Calculated properties

| Compound | Space group | System | experiment | Method | Remark | Result |
|---|---|---|---|---|---|---|
| amorphous Y38Zn36Si26 oxide | - | - | - | r2SCAN+rVV10 | a learned potential made the glass; this method failed its lab check; its conductivities tend to be low | Allen-Feldman thermal conductivity at 100 K 0.430 W/m-K; Allen-Feldman thermal conductivity at 150 K 0.563 W/m-K; Allen-Feldman thermal conductivity at 200 K 0.649 W/m-K; Allen-Feldman thermal conductivity at 250 K 0.708 W/m-K; Allen-Feldman thermal conductivity at 400 K 0.800 W/m-K; Allen-Feldman thermal conductivity at 500 K 0.829 W/m-K |
| BaAu2GaAl | I-4m2 | - | - | r2SCAN meta-GGA | - | N(EF) with SOC 0.56 per eV per atom |
| Li6AsSb | P-6m2 | (11-20) surface, 6.7 Å film | - | HSE06 hybrid DFT | - | calculated smallest direct gap 1.494 eV |
| BiNbO₄ (bismuth niobium oxide) | P2/c, monoclinic | at the lattice parameters of InNbO₄ | unstrained BiNbO4 (Pnna): highest zone-centre phonon 894 cm⁻¹ (powder, Raman scattering at room temperature) | SevenNet-0+D3(BJ) (machine-learned potential) | without LO-TO splitting | ω_max(Γ) 790 1/cm |
| antiperovskite Y₃AlC | - | (1 0 0) surface, top layer Y₂C, then YAl and, on the other side, top layer YAl, then Y₂C | - | r2SCAN meta-GGA | - | average surface formation energy 1.22 J/m2; mean surface stress (fxx + fyy)/2 (tension positive) 0.9 N/m |
| ordered Rb₀.₅Li₀.₅BeCl₃ | R3̄, rhombohedral | - | - | HSE06 hybrid DFT | - | calculated lowest direct bandgap 7.24 eV; calculated fundamental gap including spin–orbit effects 7.14 eV |
| Ti₄Ga₂AlGe₅ (titanium gallium aluminum germanide) | I4̄m2, tetragonal | - | - | r2SCAN meta-GGA | - | B0 118 GPa |
| Ge2SeS | P21/m | - | - | r2SCAN+rVV10 | without LO-TO splitting | ω_max(Γ) 313 1/cm |
| SnWF6 | C2/c | - | - | r2SCAN+U | - | modulus of the W atomic spin moment with SO coupling 0.89 Bohr magnetons; total spin magnetic moment with spin-orbit coupling 1.96 μB per formula unit |
| Y2AsSb | P3m1 | - | - | DFT (PBEsol) | - | density of states within about 0.4 eV of the Fermi energy 0.221 states/eV per atom; relative energy vs. P63/mmc ordering 35.16 meV per atom |
| CsLiHgSe₂ (cesium lithium mercury selenide) | I4̄m2, tetragonal | - | - | HSE06 hybrid DFT | - | ΔHf -1.0 eV/atom |
| Ta2Te2Se | C2/m | sheet, 1 layer | - | r2SCAN+D3(BJ) | - | mean nearest-neighbour distance 2.680 Å; distance between the outermost atomic planes 4.326 Å; unit-cell parameter a 3.466 Å; lattice constant b 20.48 Å |